Computed values

DFT-PBEsol gives Sc incorporated on the Sr sublattice (ScSr) in tetragonal perovskite HfSrO3 (1 in 6) a net spin moment of the cell of 0.938 μB and a largest spin moment on one atom of 0.542 μB. r²SCAN+rVV10 gives AmRb5O4 (Pmmn) an energy above hull of 11 meV/atom, a cohesive energy of 3.53 eV/atom, a density of 4.89 g/cm³ and a formation energy with spin-orbit coupling of -1.742 eV/atom. DFT-HSE06 predicts that NpO5As (C2/c) has a computed band gap of 3.30 eV. DFT-r2SCAN predicts that ReAc2O5 (I4/m) has an energy above hull of 0.0 meV/atom, a cohesive energy of 6.66 eV/atom, a density of 9.15 g/cm³ and a formation energy with spin-orbit coupling of -3.044 eV/atom. r²SCAN with HSE06 band edges gives B incorporated on the Si sublattice (BSi) in 27R-SiC (site 3a at 0 0 0.44) (remark: further charges may be stable) a unpaired electrons (charge 0) of 1 and a unpaired electrons (charge -1) of 0.00. DFT-r2SCAN gives AlPtNiMn (F-43m) a formation energy of -0.69 eV per atom. DFT-r2SCAN gives Cu3RuY4 (P4/mmm) a volume of 20.5 Å³ per atom. DFT-HSE06 predicts that TiCaSrO4 (I4mm) has a computed least direct gap of 3.72 eV and a computed band gap with spin-orbit coupling of 3.48 eV. DFT-PBEsol gives SnAlFe (I4mm) an elastic constant C12 of 100.1 GPa, an elastic constant C13 of 105.3 GPa, an elastic constant C33 of 168.8 GPa, an elastic constant C44 of 91.29 GPa, a largest spin moment on one atom of 1.172 μB and a Poisson's ratio (Hill average) of 0.293. TASK gives LiCa2PSe (P4/mmm) (-4.5% biaxial strain in the (001) plane, other dimensions held) a computed band gap of 2.66 eV. DFT-r2SCAN gives ZnCu3Pd (C2/m) a reflectance (450 nm) of 59 %, a reflectance (550 nm) of 69 %, a reflectance (633 nm) of 75 % and a reflectance (650 nm) of 76 %. DFT-PBEsol predicts that L12 Pd3Ti (-2.4% uniaxial strain along [111]) has a volume of 14.3 Å³ per atom. In experiments on unstrained Pd3Ti (Pm-3m), the volume is 13.94 Å³/atom (diffraction). r²SCAN+U predicts that olivine NiPO4 has an electrons per atom (filled shells, Ni 3d) of 8.0, a band centre from the Fermi level (filled shells, Ni 3d) of -3.26 eV, an electrons per atom (filled shells, P 3p) of 1.0, a band centre from the Fermi level (filled shells, P 3p) of -5.34 eV, an electrons per atom (filled shells, O 2p) of 5.0 and a band centre from the Fermi level (filled shells, O 2p) of -3.28 eV. DFT-r2SCAN gives GaRh6Mg5 (Immm) a states at the Fermi level of 0.41 per eV per atom. AM05 gives Y2C3 (I-43d) (at 16 GPa) a density of states within about 0.4 eV of the Fermi level of 0.336 states/eV per atom. DFT-r2SCAN gives MgAg2Ga5 (Pbam) a reflectance (450 nm) of 80 %, a reflectance (550 nm) of 80 %, a reflectance (633 nm) of 80 % and a reflectance (650 nm) of 80 %. HSE06+D3(BJ) gives Ti3SeTe5 (P3m1) (on the lattice of Zr3SeTe5) a density of states within about 0.2 eV of the Fermi level of 0.210 states/eV per atom. DFT-r2SCAN gives Cs2SiB4O9 (C2) an electron density of states mass of 0.60 m_e, an effective density of conduction states at 300 K of 1.2e+19 per cm³, a distance to the next conduction band of 1.19 eV, a hole mass of 17 m_e, a hole density of states mass of 18 m_e and an effective density of valence states at 300 K of 1.9e+21 per cm³. DFT-r2SCAN gives the (112) surface of FeCoAl2 (P4/mmm) a surface energy of 2.29 J/m². HSE06+D3(BJ) gives PtZrS2Se2 (P-3m1) a computed band gap of 0.33 eV. PBEsol + spin-orbit coupling predicts that In8IrLa2 (P4/mmm) has a resistivity rise at 300 K of 0.34 % per K, a resistivity at 77 K of 4.9 μΩ cm, a resistivity of 8nm wire along best of three axes at 300 K of 32 μΩ cm, a current weighted mean free path at 300 K of 8.1 nm, a Drude lifetime at 300 K of 11 fs and an electronic thermal conductivity by Wiedemann Franz at 300 K of 31 W/(m K). WC predicts that Cd3Mg2Se2S3 (Cm) has a hole mass (harmonic mean over directions) of 0.388 m_e. DFT-r2SCAN gives MoMnCo2 (P4/mmm) a wavelength (dip in reflectance) of 720 nm and a reflectance (dip in reflectance) of 52 %. DFT-r2SCAN gives ZrMn2Fe6 (I41/amd) a magnetic moment of 2.28 μB per atom.